formula; symmetry; system; method; remark; result; measured
CuRh2O4; I41/amd; -; r2SCAN; -; mean interband ε2 from 800 to 2500 nm 6.2; -
ZrTaS3Te; P3m1; -; HSE06+D3(BJ); -; lowest optical phonon at the zone centre (negative if imaginary) 29.65 cm⁻¹; -
monoclinic ZrO2; P21/c; Sr on Zr's site next to interstitial H; HSE06; "the host may rearrange around Sr_Zr–H_i(+2); a lower state of Sr_Zr–H_i(+2) may be missing; shallow levels aren't counted"; highest stable charge 2 e; -
Sr2Fe2OS2Cl2; I4/mmm; -1% uniaxial strain along [001]; PBEsol+DMFT; -; "largest lasting moment of a d shell in the paramagnet 3.830 μB; largest instantaneous moment of a d shell 3.854 μB"; -
Rb4Cl3F; Cmmm; -; r²SCAN+rVV10; -; "energy above hull 46 meV/atom; cohesive energy 3.41 eV/atom; density 3.06 g/cm³"; -
Cl; Fmmm; at 2 GPa; LDA; -; volume 22 Å³ per atom; Cl (Cmce) at ambient pressure: volume = 27.53 Å³/atom (22 K, diffraction)
N2H4·H2O; P3121; -; r²SCAN+rVV10; -; "energy above hull 141 meV/atom; cohesive energy 3.38 eV/atom; density 1.19 g/cm³"; -
C14H8Se2; P21/c; on the lattice of C14H8S2; rVV10; -; bulk modulus 21 GPa; -
Y2O2Te; I4/mmm; -; r2SCAN; -; "mean surface energy of the equilibrium shape 0.84 J/m²; share of the equilibrium shape on its main form of face 40 %; flatness of the equilibrium shape 1.44; elongation of the equilibrium shape 1; sphericity of the equilibrium shape 0.92; formation energy of a 5 nm particle -3.123 eV per atom"; -
amorphous Hf36Ta29Al18Zr17 oxide; -; -; r²SCAN+rVV10; "a learned potential made the glass; this method failed its lab check; its conductivities tend to be low"; Allen-Feldman thermal conductivity (600 K) 0.991 W/(m K); -
Cu3GeS4; I-42m; -; r2SCAN; -; volume 18 Å³ per atom; Cu3GeS4 (C2/c): volume = 28.57 Å³/atom (296 K, diffraction)
Be2C; Fm-3m; -; PBEsol; -; formation energy -0.3 eV per atom; formation enthalpy = -117.15 kJ/mol, or -0.40473 eV/atom (298.15 K)
RuK2O2F4; C2/m; -; r2SCAN; -; "energy above hull 10 meV/atom; cohesive energy 4.07 eV/atom; density 3.64 g/cm³"; -
V2O3(SeO3)2; P21/c; S on O's site, site 4e at 0.06 0.54 0.84, in the growth that favours it most; r²SCAN+rVV10 with HSE06 band edges; further charges may be stable; "formation energy with Fermi level at valence band top (charge +2) -0.08 eV; formation energy with Fermi level at valence band top (charge +1) 2.08 eV; formation energy with Fermi level at valence band top (charge 0) 3.31 eV"; -
Zn3MnCa2Ge4; P-4m2; -; r2SCAN; -; "nearest neighbours (Zn–Ge) 2.42 Å; nearest neighbours (Mn–Ge) 2.57 Å; nearest neighbours (Ca–Ge) 3.22 Å"; -
R-3m Ba2PCl(10-14) covered by Pnma NiSi(001), fit 2; -; -; r²SCAN+rVV10; this method failed a lab check: work of separation; work of separation 1.32 J/m²; -
Zn2HgMgTe4; I-42m; -; r2SCAN; -; mean electron effective mass 0.12 electron masses; -
Fm-3m TbN(100) covered by Pm-3m Cu3Au(100); -; -; r²SCAN+rVV10; -; "shortest distance across 1.91 Å; interface dipole 1.58 eV"; -
Fe4Al3Ge; P4/mmm; -; r2SCAN; -; largest spin moment within a sphere 2.17 μB; -
Cmcm ScGe2(010) covered by P63/mmc Co(10-10); -; -; r²SCAN+rVV10; -; "work of separation 3.72 J/m²; shortest distance across 2.29 Å; contact potential -0.305 eV"; -
I-42d CuInTe2(110) covered by P-3m1 Sb2Te(0001); -; -; r²SCAN+rVV10; -; "shortest distance across 2.70 Å; interface dipole -0.25 eV"; -
Mn5Te4; I4/m; -; OFR2; -; "density of states within about 0.4 eV of the Fermi level 0.666 states/eV per atom; spin polarisation near the Fermi level 46.54 %; largest spin moment on one atom 2.312 μB"; -
orthorhombic CoSe2; Pnnm; -; r2SCAN; -; "rms displacement along one axis at 0 K (Co) 0.040 Å; rms displacement along one axis at 0 K (Se) 0.038 Å"; -
Bi2Ba5OTe; P4/mmm; phosphorus-for-tellurium substitution, 1 in 4; r²SCAN+SOC; doubtful: it includes the strain energy of another functional's geometry; substitution energy 1.7 eV; -